| Formula | Space group | System | experiment | Method | Result |
|---|---|---|---|---|---|
| La₃LuO₆ | P3m1 | at 20 GPa | - | HSE06 | calculated minimum vertical band gap 5.392 eV |
| Si(110) surface | P2₁/m | 9.7 Å film, hydrogen-capped | Si (Fd-3m): smallest direct gap 3.35 eV (298 K, unstrained, E0' transition at zone centre) | HSE06 | calculated minimum vertical band gap 2.086 eV; surface formation energy with respect to the bulk and H₂ molecules 0.045 J m-2 |
| NbRuBi | F4̄3m | - | - | SCAN | calculated minimum vertical band gap 1.753 eV |
| Sn₄AsI₅ | C2/m | - | - | HSE06 | calculated minimum vertical band gap 0.692 eV |
| Mg₂PbCl₆ | P3̄1m | +1.5% biaxial strain in the (0001) plane | - | TASK | calculated minimum vertical band gap 5.905 eV |
| Sn₂Ge₆Se₆TeS | Imm2 | - | - | HSE06 | calculated minimum vertical band gap 0.616 eV |
| ZnGeIn₄O₈ | R3m | - | - | HSE06 | calculated minimum vertical band gap 1.518 eV |
| Mg4La4N4SO3 | Cm | +4.5% biaxial strain in the (001) plane, other dimensions held | - | PBEsol+D3 | calculated minimum vertical band gap 0.995 eV |
| SrO₂ | Cmcm | - | - | B3LYP | calculated minimum vertical band gap 5.054 eV |
| CuZnGaSe₃(010) surface | Cm | 5.9 Å film | - | r2SCAN | calculated minimum vertical band gap 1.334 eV |
| Mg₃Cd₂HgSe₆ | P3m1 | - | - | ωB97X | calculated minimum vertical band gap 5.819 eV |
| LiVO₃ | R3̄ | - | LiVO3 (C2/c): band gap 3.1 eV (powder, 295 K, diffuse reflectance) | HSE06 | calculated minimum vertical band gap 4.191 eV; median optical excitation energy 7.870 eV |